- TiCo4Ge6 (I-42m): r²SCAN magnitude of e²qQ/h at the Co site 27.0 MHz, max. NQR freq. (Co) 5.73 MHz
- Zr$_{13}$Mg$_{3}$ (Amm2): r²SCAN ω$_{p}$ 1.52 eV, r.m.s. Fermi speed 1.49 ×10⁵ m/s, interconnect figure of merit ρλ 35.0 ×10⁻¹⁶ Ω m², minimum unscreened plasma frequency 1.14 eV, ω$_{p}$,max 1.94 eV, ρλ along the most favorable axis 23.9 ×10⁻¹⁶ Ω m²
- NaSbTe$_{2}$ (Amm2), P1-ordered, unlike-pair fraction 50%: LAK calculated band-gap energy 0.72 eV; vs experiment: NaSbTe2 (alloy, Fm-3m): band gap = 0.47 eV
- Zn$_{5}$Rh$_{6}$Mg (Immm): r²SCAN imaginary part of the interband dielectric function at 3 eV 11, imaginary part of the interband dielectric function at 5 eV 4.9
- tetragonal Cr$_{2}$FeO$_{4}$, 300 K: r2SCAN+U median mean free path of heat-carrying phonons 100 nm, median group velocity of heat-carrying phonons 3.8 km s⁻¹, median heat-carrier lifetime 20 ps
- half-Heusler IrMnSb (100) surface, top layer Ir, then MnSb: r²SCAN work function φ 4.54 eV
- NbTl$_{3}$Se$_{3}$S (R3m): r2SCAN+rVV10 electron DOS mass m$_{de}$ 4.5 m₀, effective density of states in the conduction band at 300 K 2.4e+20 per cm³, energy offset of the second conduction band from the first 0.00 eV, hole effective mass 0.66 m₀, density of states effective mass of holes 1.6 m₀, N$_{v}$ at 300 K 5.2e+19 per cm³
- CrPd$_{2}$O$_{6}$ (P-1), 300 K: r2SCAN+rVV10 κ$_{L}$ 22 W m⁻¹ K⁻¹, monoisotopic lattice thermal conductivity 22 W m⁻¹ K⁻¹, lattice thermal conductivity of a polycrystal with 100 nm grains 13 W m⁻¹ K⁻¹, lattice component of thermal diffusivity 8.0 mm²/s, isochoric heat capacity Cv 2.69 MJ/(m³ K), heat-capacity-weighted anharmonic phonon linewidth as a percentage of frequency 1.4
- Zn$_{2}$Pt (Pnma): r²SCAN N(E$_{F}$) with SOC 0.23 per eV per atom, atomisation energy per atom including spin-orbit effects 3.17 eV per atom
- ZnMg$_{2}$K$_{3}$F$_{9}$ (P-3m1): r²SCAN calculated band-gap energy 6.85 eV
- HfHgF$_{6}$ (R-3): r²SCAN volume 16.2 Å^3/atom
- Fe5Ni2Ir (I4/mmm): r²SCAN NN Fe–Fe separation 2.52 Å, d$_{NN}$(Fe–Ir) 2.52 Å, d$_{NN}$(Fe–Ni) 2.52 Å
- RuTaLiSi (F-43m): PBEsol+DMFT maximum PM-phase persistent d-shell moment 0.000 μB, largest equal-time local magnetic moment of any d shell 1.451 μB
- AlPtBiO$_{6}$ (P-31c), 600 K: r²SCAN phonon thermal conductivity along the a axis 8.6 W m⁻¹ K⁻¹, lattice thermal conductivity along the b axis 8.6 W m⁻¹ K⁻¹, c-axis phonon thermal conductivity k$_{ph}$ 8.1 W m⁻¹ K⁻¹
- BiCeO$_{2}$Te (P2$_{1}$/m): PBEsol magnetic moment 0.17 Bohr magnetons per atom
- Rb2SbBr5 (I4mm): r2SCAN+rVV10 density ρ 3.94 g/cm^3, energy relative to competing phases 24 meV per atom, cohesive energy of the solid 2.82 eV per atom
- SnIrTiLi (F-43m): r²SCAN ε$_{∞}$ (r2SCAN) 17.68
- baddeleyite-type ScOF, conduction electrons: HSE06 + SOC absolute Seebeck coefficient S(T = 600 K) at doping level N = 1e+18 cm⁻³ -808 uV/K, absolute Seebeck coefficient S(T = 600 K) at doping level N = 1e+19 cm⁻³ -610 uV/K, absolute Seebeck coefficient S(T = 600 K) at doping level N = 1e+20 cm⁻³ -413 uV/K, absolute Seebeck coefficient S(T = 600 K) at doping level N = 1e+21 cm⁻³ -225 uV/K
- LaSr$_{2}$F$_{8}$ (Immm): r²SCAN second-order elastic constant C$_{11}$ 160 GPa, second-order elastic constant C$_{12}$ 57.5 GPa, second-order elastic constant C$_{13}$ 35.6 GPa, second-order elastic constant C$_{22}$ 111 GPa, second-order elastic constant C$_{23}$ 42.9 GPa, second-order elastic constant C$_{33}$ 133 GPa
- Ga$_{2}$H$_{3}$P$_{3}$O$_{9}$ (P6$_{3}$/m), 300 K: r²SCAN median speed of the phonons responsible for heat conduction along the hardest heat-flow direction 1.7 km s⁻¹, median τ$_{ph}$ (heat carriers, lowest-κ direction) 19 ps
- PdNb$_{2}$ (Fmmm), -0.5% equibiaxial strain in (100): LDA DOS near E$_{F}$ (about ±0.2 eV) 0.676 states/eV per atom, average Fermi velocity 5.218 10⁵ m/s, strain energy per atom 0.453 meV per atom, avg. in-plane stress (+ = tension) -0.795 GPa
- Co$_{2}$La$_{8}$S (C2/m): r²SCAN n(La 5d) per atom summed over filled states 2.3, E$_{F}$-referenced center of mass of the occupied La 5d partial DOS -1.30 eV, n(La 4f) per atom summed over filled states 0.1, E$_{F}$-referenced center of mass of the occupied La 4f partial DOS -1.11 eV, n(Co 3d) per atom summed over filled states 7.9, E$_{F}$-referenced center of mass of the occupied Co 3d partial DOS -1.53 eV
- CdTl$_{3}$Cs$_{3}$Br$_{8}$ (R-3m): r2SCAN+rVV10 ⟨q$_{Bader}$⟩(Cs) 0.84 e, ⟨q$_{Bader}$⟩(Tl) 0.68 e, ⟨q$_{Bader}$⟩(Cd) 1.11 e, ⟨q$_{Bader}$⟩(Br) -0.71 e
- NaSb3F10 (P63): r²SCAN electron DOS mass m$_{de}$ 3.4 m₀, effective density of states in the conduction band at 300 K 1.6e+20 per cm³, energy offset of the second conduction band from the first 0.00 eV, hole effective mass 6.8 m₀, density of states effective mass of holes 9.8 m₀, N$_{v}$ at 300 K 7.7e+20 per cm³